First-principles data

crystal  symmetry  case  method  remark  result  observed
pyrite-type rhodium ditelluride  -  -  r²SCAN  -  volume 22.9 Å³ per atom  volume = 22.27 Å³/atom (diffraction)
La2SbP  P4/mmm  -  GGA-PBEsol  -  volume 30.2 Å³ per atom  -
ZrReP  Pnma  -  GGA-PBE  -  bulk modulus 219 GPa  -
double perovskite Cs2AgInF6  Fm-3m  -  r²SCAN  -  volume 18.6 Å³ per atom  -
YBr3  P63/mmc  -  r2SCAN+D4  -  net moment 0.00 μB per atom  -
LiMnN  P4/nmm, #129  -  r²SCAN  -  density 4.13 g/cm³; cohesive energy 3.74 eV/atom  -
Ti4PtNi3Si4  Pm  -1.2% biaxial strain in the (001) plane  CHGNet 0.3.0 (machine-learned potential)  -  energy relative to the unstrained cell 1.252 meV/atom; mean in-plane stress, positive in tension -1.265 GPa  -
ordered Ge0.5Si0.5C  P-6m2, #187  +0.75% shear deformation between [11-20] and [0001]  MACE-MPA-0+D3(BJ) (machine-learned potential)  doubtful: it relaxed to a cell whose proportions differ from the given one's by over 8%  energy relative to the unstrained cell -0.006 meV/atom; shear stress -0.016 GPa  -